rhombohedral KAgCl3 [#167] (R-3c before relaxation) was studied in r2SCAN, where its heat of formation equals -1.25 eV atom⁻¹.
cubic Zr3Ga [#223] was studied in r2SCAN, where its Drude plasma frequency equals 3.71 eV, its root-mean-square Fermi velocity equals 3.28 ×10⁵ m/s, its product of resistivity and mean free path equals 13.8 ×10⁻¹⁶ Ω m² and its spin polarization of the current equals 8 %.
monoclinic Zr2Rh3Cu4 [#12] was studied in r2SCAN, where its reflection dip wavelength λ_dip equals 660 nm and its reflectivity at the dip equals 50 %.
triclinic ScPd7Au4 [#2] was studied in r2SCAN, where its maximum ρλ over the transport axes equals 22.3 ×10⁻¹⁶ Ω m².
Within WC, Ta3W2Ru [P4/mmm] is found to have an average DOS within approximately ±0.2 eV of the Fermi level of 0.537 states/eV per atom.
tetragonal RaB2C2 [#140] was studied in r2SCAN shifted to the HSE06 gap, where its theoretical absorption onset energy minus bandgap equals 0.72 eV, its direct absorption onset at α = 10 μm⁻¹ equals 1.41 eV, its direct contribution to the absorption coefficient at 589 nm equals 35 per μm and its ideal solar cell efficiency for a 0.5 μm thick absorber with direct absorption only equals 5.7 %.
hexagonal Sr2NiPd [#194] was studied in MACE-MPA-0 (machine-learned potential), where its average volume per atom equals 31.0 Å3/atom.
AuP2 [C2/c] was studied in r2SCAN, where its average interband ε₂ between 800 and 2500 nm equals 16.
Within r2SCAN, tetragonal Nb2IrB2 [#127] is found to have an interband contribution to ε_2 at 3 eV of 21 and an interband contribution to ε_2 at 5 eV of 13.
the WSe2/MoSeTe vdW heterojunction was studied in r2SCAN+rVV10 with HSE06 band edges, where its ΔE_c (WSe2 relative to MoSeTe) equals -0.0836 eV.
monoclinic HAsTeO5 [#14] was studied in HSE06, where its theoretical smallest direct gap equals 4.97 eV, its theoretical band-gap energy (incl. SOC) equals 4.87 eV and its theoretical direct band gap with SOC equals 4.90 eV.
orthorhombic Mn3Fe [#47] was studied in r2SCAN, where its local magnetic moment on Fe equals 2.71 μ_B.
Within r2SCAN, rhombohedral Sc4Pt3Zn [#166] is found to have an avg. Bader charge (Sc) of 1.64 e, an avg. Bader charge (Pt) of -1.96 e and an avg. Bader charge (Zn) of -0.67 e.
Within r2SCAN+rVV10, triclinic C20H16 [#2] is found to have an average volume per atom of 8.9 Å3/atom. Measurements on it find a volume of 9.36 Å³/atom (143 K, diffraction).
the monoclinic OsSiTe (21-1) surface [#14] was studied in r2SCAN+rVV10, where its WF equals 4.74 eV.
Within r2SCAN+rVV10, rhombohedral Tl3La3ZrS8 [#166] is found to have an energy above hull (E_hull) of 63 meV/atom, a cohesive energy of 5.09 eV atom⁻¹, a density ρ of 5.21 g/cm3 and a heat of formation with spin-orbit effects included of -1.701 eV atom⁻¹.
Within r2SCAN+rVV10, the LaRu2(111) (Fd-3m)/HgCdTe2(001) (P-4m2) [zincblende (100)] interface is found to have a shortest interatomic distance across the interface of 2.63 angstrom and an interface dipole (ID) of -1.40 eV.
tetragonal Nb4Co3Ir [#139] (ε_[110] = -4.5%, uniaxial) was studied in HSE06, where its theoretical E_g equals 0.00 eV.
Within MACE-MPA-0 (machine-learned potential), tetragonal MnCu14Sn [#123] is found to have a compression modulus of 123 GPa.
Within r2SCAN+D3, Pd3Pb [Pm-3m] is found to have a heat of formation of -0.33 eV atom⁻¹. In experiments on Pd3Pb (Pm-3m), the formation enthalpy is -118 kJ/mol (by direct synthesis calorimetry).
Within HSE06, S on P's site next to Si on In's site in zinc-blende InP [F-43m] (remark: at or just beyond a band edge in HSE06) is found to have an ε(+/0) − E_v of 1.35 eV and an E_c − ε(+/0) of 0.00 eV.
Within HSE06+D3, hexagonal LuHBrI [#186] is found to have an average volume per atom of 23.7 Å3/atom.
Within r2SCAN+rVV10, the YSi2(10-11) (P6/mmm)/SrCO3(101) (Pnma) interface is found to have a shortest interatomic distance across the interface of 2.30 angstrom and an interface dipole (ID) of 1.35 eV.
Within r2SCAN, tetragonal CeGdAs [#139] is found to have a Drude plasma frequency of 2.92 eV, a root-mean-square Fermi velocity of 2.87 ×10⁵ m/s, a product of resistivity and mean free path of 22.6 ×10⁻¹⁶ Ω m², a plasma frequency along the direction where it is lowest of 1.25 eV, a largest principal value of ω_p of 3.46 eV and a resistivity scaling figure of merit ρλ for the best axis of 16.4 ×10⁻¹⁶ Ω m².
Sc3VO6 [R-3] was studied in r2SCAN+U, where its one-dimensional rms displacement of Sc atoms at 298 K equals 0.064 angstrom, its one-dimensional rms displacement of V atoms at 298 K equals 0.060 angstrom and its one-dimensional rms displacement of O atoms at 298 K equals 0.076 angstrom.
ZnAl2Cl8 [C2/m] was studied in r2SCAN+rVV10, where its m_e* (16° from [100]) equals 0.69 m_0, its electron effective mass m_e* along the b direction equals 1.1 m_0 and its electron effective mass at 16° from the normal to the ab plane equals 1.2 m_0.
orthorhombic MgNi6Sb [#25] was studied in r2SCAN, where its Drude plasma frequency equals 2.46 eV, its root-mean-square Fermi velocity equals 2.09 ×10⁵ m/s, its product of resistivity and mean free path equals 18.9 ×10⁻¹⁶ Ω m², its plasma frequency along the direction where it is lowest equals 1.89 eV, its largest principal value of ω_p equals 3.16 eV and its resistivity scaling figure of merit ρλ for the best axis equals 12.1 ×10⁻¹⁶ Ω m².
orthorhombic SrB4O7 [#31] was studied in r2SCAN, where its compression modulus equals 160 GPa.
Within r2SCAN+rVV10 with HSE06 band edges, the BaCO3(101) (Pnma)/ZnO(11-20) (P63mc) interface, lattice match 2 is found to have a ΔE_v (BaCO3 relative to ZnO) of -0.452 eV and a ΔE_c (BaCO3 relative to ZnO) of 3.29 eV.
Within r2SCAN, monoclinic GdSb2O4I [#14] is found to have an average volume per atom of 19.1 Å3/atom.
Within r2SCAN, LT-TbTiGe is found to have a real part of the dielectric function at 633 nm of 9.4 and an imaginary part of the relative permittivity at 633 nm of 19.
Within r2SCAN, tetragonal Ni5Ir4Si4 [#87] is found to have an absorption cross section per unit volume of a small sphere in water from 400 to 700 nm of 16 μm²/μm³ and an absorption cross section per unit volume of a small sphere in water from 700 to 1350 nm of 4.5 μm²/μm³.